DFT results

BaGeMg2Si (I4mm) | r2SCAN | EFG tensor eigenvalue V_zz for Si: 4.31 ×10²¹ V/m² | EFG asymmetry parameter η at the Si site: 0.00
Mo3RuV4 (Pmmm) | r2SCAN | EFG tensor eigenvalue V_zz for Ru: 6.00 ×10²¹ V/m² | EFG asymmetry parameter η at the Ru site: 0.28 | magnitude of the Ru quadrupole coupling constant: 66.8 MHz | maximum ruthenium nuclear quadrupole resonance (NQR) frequency: 19.7 MHz
Ca2Si2SrZn2 (R-3m) | r2SCAN+rVV10 | EFG tensor eigenvalue V_zz for Sr: -0.85 ×10²¹ V/m² | EFG asymmetry parameter η at the Sr site: 0.00 | magnitude of the Sr quadrupole coupling constant: 6.27 MHz | maximum strontium nuclear quadrupole resonance (NQR) frequency: 1.05 MHz | EFG tensor eigenvalue V_zz for Ca: -0.03 ×10²¹ V/m² | EFG tensor eigenvalue V_zz for Zn: 9.52 ×10²¹ V/m²
PdAuZn4 (C2/m) | r2SCAN | EFG tensor eigenvalue V_zz for Pd: 1.31 ×10²¹ V/m² | EFG asymmetry parameter η at the Pd site: 0.83 | magnitude of the Pd quadrupole coupling constant: 20.8 MHz | maximum palladium nuclear quadrupole resonance (NQR) frequency: 5.66 MHz | EFG tensor eigenvalue V_zz for Zn: 4.73 ×10²¹ V/m² | EFG asymmetry parameter η at the Zn site: 0.28
HfNTiZr2 (P4/mmm) | r2SCAN | EFG tensor eigenvalue V_zz for N: -0.69 ×10²¹ V/m² | EFG asymmetry parameter η at the N site: 0.00 | magnitude of the N quadrupole coupling constant: 0.342 MHz | maximum nitrogen nuclear quadrupole resonance (NQR) frequency: 0.257 MHz
COSc6Sn2 (Fm-3m) | r2SCAN | EFG tensor eigenvalue V_zz for Sc: -6.69 ×10²¹ V/m² | EFG asymmetry parameter η at the Sc site: 0.00 | magnitude of the Sc quadrupole coupling constant: 35.6 MHz | maximum scandium nuclear quadrupole resonance (NQR) frequency: 7.62 MHz | EFG tensor eigenvalue V_zz for Sn: 0.00 ×10²¹ V/m² | EFG tensor eigenvalue V_zz for C: 0.00 ×10²¹ V/m²
TiO2 (P3121) | r2SCAN | EFG tensor eigenvalue V_zz for Ti: -0.81 ×10²¹ V/m² | EFG asymmetry parameter η at the Ti site: 0.83 | magnitude of the Ti quadrupole coupling constant: 4.82 MHz | maximum titanium nuclear quadrupole resonance (NQR) frequency: 0.956 MHz | EFG tensor eigenvalue V_zz for O: 1.72 ×10²¹ V/m² | EFG asymmetry parameter η at the O site: 0.14 [measured: TiO2 (I41/amd): quadrupole coupling = 4.79 MHz (for Ti, for ⁴⁹Ti, at room temperature, by nuclear magnetic resonance, on a powder); TiO2 (P42/mnm): field gradient asymmetry = 0.19 (for Ti, at room temperature, by nuclear magnetic resonance, on a powder)]
AlCl3 (C2/m) | r2SCAN+rVV10 | EFG tensor eigenvalue V_zz for Al: 0.061 ×10²¹ V/m² | EFG asymmetry parameter η at the Al site: 0.02 | magnitude of the Al quadrupole coupling constant: 0.216 MHz | maximum aluminum nuclear quadrupole resonance (NQR) frequency: 0.065 MHz
Ba3Fe2AlO9 (P-3m1) | r2SCAN+U | EFG tensor eigenvalue V_zz for Fe: 0.31 ×10²¹ V/m² | EFG asymmetry parameter η at the Fe site: 0.00 | EFG tensor eigenvalue V_zz for Al: 0.03 ×10²¹ V/m²
FrMgSb (P4/nmm) | r2SCAN+rVV10 | EFG tensor eigenvalue V_zz for Fr: 0.78 ×10²¹ V/m² | EFG asymmetry parameter η at the Fr site: 0.00 | EFG tensor eigenvalue V_zz for Mg: 0.38 ×10²¹ V/m² | EFG asymmetry parameter η at the Mg site: 0.00 | magnitude of the Mg quadrupole coupling constant: 1.84 MHz | maximum magnesium nuclear quadrupole resonance (NQR) frequency: 0.552 MHz
AgRaSe3Y (Cmcm) | r2SCAN+rVV10 | EFG tensor eigenvalue V_zz for Ag: -2.23 ×10²¹ V/m² | EFG asymmetry parameter η at the Ag site: 0.61 | EFG tensor eigenvalue V_zz for Ra: 4.30 ×10²¹ V/m² | EFG asymmetry parameter η at the Ra site: 0.01 | EFG tensor eigenvalue V_zz for Y: 2.41 ×10²¹ V/m² | EFG asymmetry parameter η at the Y site: 0.16
CsF6HgK2 (P21/c) | r2SCAN | EFG tensor eigenvalue V_zz for Cs: -9.00 ×10²¹ V/m² | EFG asymmetry parameter η at the Cs site: 0.59 | magnitude of the Cs quadrupole coupling constant: 0.746 MHz | maximum cesium nuclear quadrupole resonance (NQR) frequency: 0.154 MHz | EFG tensor eigenvalue V_zz for K: 2.27 ×10²¹ V/m² | EFG asymmetry parameter η at the K site: 0.71
BiP2SbZr4 (P-6m2) | r2SCAN | EFG tensor eigenvalue V_zz for Bi: -15.8 ×10²¹ V/m² | EFG asymmetry parameter η at the Bi site: 0.00 | magnitude of the Bi quadrupole coupling constant: 161 MHz | maximum bismuth nuclear quadrupole resonance (NQR) frequency: 26.8 MHz | EFG tensor eigenvalue V_zz for Sb: -5.87 ×10²¹ V/m² | EFG asymmetry parameter η at the Sb site: 0.00
CrMgO7P2 (C2) | r2SCAN+U | EFG tensor eigenvalue V_zz for Mg: 2.03 ×10²¹ V/m² | EFG asymmetry parameter η at the Mg site: 0.22 | magnitude of the Mg quadrupole coupling constant: 9.75 MHz | maximum magnesium nuclear quadrupole resonance (NQR) frequency: 2.90 MHz | EFG tensor eigenvalue V_zz for Cr: -5.16 ×10²¹ V/m² | EFG asymmetry parameter η at the Cr site: 0.10
Bi4SnS7 (P21/m) | r2SCAN+rVV10 | EFG tensor eigenvalue V_zz for Sn: -8.63 ×10²¹ V/m² | EFG asymmetry parameter η at the Sn site: 0.33
Ag4OF2 (C2/m) | r2SCAN | EFG tensor eigenvalue V_zz for O: -7.42 ×10²¹ V/m² | EFG asymmetry parameter η at the O site: 0.44 | magnitude of the O quadrupole coupling constant: 4.59 MHz | maximum oxygen nuclear quadrupole resonance (NQR) frequency: 1.33 MHz | EFG tensor eigenvalue V_zz for F: 4.90 ×10²¹ V/m² | EFG asymmetry parameter η at the F site: 0.28
AsFeTa4 (P4/mcc) | r2SCAN | EFG tensor eigenvalue V_zz for As: 15.1 ×10²¹ V/m² | EFG asymmetry parameter η at the As site: 0.00 | magnitude of the As quadrupole coupling constant: 113 MHz | maximum arsenic nuclear quadrupole resonance (NQR) frequency: 56.7 MHz
AgFeZr2 (P4/mmm) | r2SCAN | EFG tensor eigenvalue V_zz for Ag: -3.94 ×10²¹ V/m² | EFG asymmetry parameter η at the Ag site: 0.00
La2O7Pd2 (Fd-3m) | r2SCAN | EFG tensor eigenvalue V_zz for La: -16.5 ×10²¹ V/m² | EFG asymmetry parameter η at the La site: 0.00 | magnitude of the La quadrupole coupling constant: 82.4 MHz | maximum lanthanum nuclear quadrupole resonance (NQR) frequency: 17.6 MHz
CuAuGa2S4 (I-4) | r2SCAN | EFG tensor eigenvalue V_zz for Cu: 1.88 ×10²¹ V/m² | EFG asymmetry parameter η at the Cu site: 0.00 | magnitude of the Cu quadrupole coupling constant: 10.0 MHz | maximum copper nuclear quadrupole resonance (NQR) frequency: 5.01 MHz | EFG tensor eigenvalue V_zz for S: -6.20 ×10²¹ V/m² | EFG asymmetry parameter η at the S site: 0.93
CrSe2 (P63/mmc) | r2SCAN+rVV10 | EFG tensor eigenvalue V_zz for Cr: -4.32 ×10²¹ V/m² | EFG asymmetry parameter η at the Cr site: 0.71 | magnitude of the Cr quadrupole coupling constant: 15.7 MHz | maximum chromium nuclear quadrupole resonance (NQR) frequency: 8.47 MHz | EFG tensor eigenvalue V_zz for Se: -12.3 ×10²¹ V/m² | EFG asymmetry parameter η at the Se site: 0.15
LaRh6SiSn3 (P-6m2) | r2SCAN | EFG tensor eigenvalue V_zz for Si: 0.96 ×10²¹ V/m² | EFG asymmetry parameter η at the Si site: 0.00
Sr2CuCrO3S (P4/nmm) | r2SCAN | EFG tensor eigenvalue V_zz for Cu: 0.16 ×10²¹ V/m² | EFG asymmetry parameter η at the Cu site: 0.00 | magnitude of the Cu quadrupole coupling constant: 0.853 MHz | maximum copper nuclear quadrupole resonance (NQR) frequency: 0.427 MHz | EFG tensor eigenvalue V_zz for Cr: 6.98 ×10²¹ V/m² | EFG asymmetry parameter η at the Cr site: 0.00
Cl8CsIn3 (P-3m1) | r2SCAN+rVV10 | EFG tensor eigenvalue V_zz for Cs: -8.30 ×10²¹ V/m² | EFG asymmetry parameter η at the Cs site: 0.00 | magnitude of the Cs quadrupole coupling constant: 0.688 MHz | maximum cesium nuclear quadrupole resonance (NQR) frequency: 0.147 MHz
LaMo2F11 (Ibam) | r2SCAN+U | EFG tensor eigenvalue V_zz for La: -5.03 ×10²¹ V/m² | EFG asymmetry parameter η at the La site: 0.86 | magnitude of the La quadrupole coupling constant: 25.1 MHz | maximum lanthanum nuclear quadrupole resonance (NQR) frequency: 4.95 MHz | EFG tensor eigenvalue V_zz for Mo: 14.3 ×10²¹ V/m² | EFG asymmetry parameter η at the Mo site: 0.74
Br2F2K2Mn (I4/mmm) | r2SCAN+U | EFG tensor eigenvalue V_zz for K: 1.39 ×10²¹ V/m² | EFG asymmetry parameter η at the K site: 0.00 | magnitude of the K quadrupole coupling constant: 2.03 MHz | maximum potassium nuclear quadrupole resonance (NQR) frequency: 1.01 MHz | EFG tensor eigenvalue V_zz for Mn: -0.71 ×10²¹ V/m² | EFG asymmetry parameter η at the Mn site: 0.00
AsFeO3ScSr2 (P4/nmm) | r2SCAN | EFG tensor eigenvalue V_zz for Fe: -1.48 ×10²¹ V/m² | EFG asymmetry parameter η at the Fe site: 0.90 | EFG tensor eigenvalue V_zz for Sc: 6.01 ×10²¹ V/m² | EFG asymmetry parameter η at the Sc site: 0.07 | magnitude of the Sc quadrupole coupling constant: 32.0 MHz | maximum scandium nuclear quadrupole resonance (NQR) frequency: 6.85 MHz
LaNi3 (R-3m) | r2SCAN | EFG tensor eigenvalue V_zz for La: -7.83 ×10²¹ V/m² | EFG asymmetry parameter η at the La site: 0.00 | magnitude of the La quadrupole coupling constant: 39.0 MHz | maximum lanthanum nuclear quadrupole resonance (NQR) frequency: 8.35 MHz
C4H9CuNO3 (P21/c) | r2SCAN+rVV10 | EFG tensor eigenvalue V_zz for N: -5.41 ×10²¹ V/m² | EFG asymmetry parameter η at the N site: 0.53 | magnitude of the N quadrupole coupling constant: 2.67 MHz | maximum nitrogen nuclear quadrupole resonance (NQR) frequency: 2.36 MHz | EFG tensor eigenvalue V_zz for Cu: -9.13 ×10²¹ V/m² | EFG asymmetry parameter η at the Cu site: 0.11
AlFe3Pd6 (P21/m) | r2SCAN | EFG tensor eigenvalue V_zz for Al: 1.01 ×10²¹ V/m² | EFG asymmetry parameter η at the Al site: 0.63 | magnitude of the Al quadrupole coupling constant: 3.59 MHz | maximum aluminum nuclear quadrupole resonance (NQR) frequency: 1.01 MHz
BaNpO4(OH)·H2O (P-1) | r2SCAN | EFG tensor eigenvalue V_zz for Ba: 10.3 ×10²¹ V/m² | EFG asymmetry parameter η at the Ba site: 0.58 | magnitude of the Ba quadrupole coupling constant: 58.7 MHz | maximum barium nuclear quadrupole resonance (NQR) frequency: 30.9 MHz
Co8YZr3 (R3m) | r2SCAN | EFG tensor eigenvalue V_zz for Y: -0.33 ×10²¹ V/m² | EFG asymmetry parameter η at the Y site: 0.00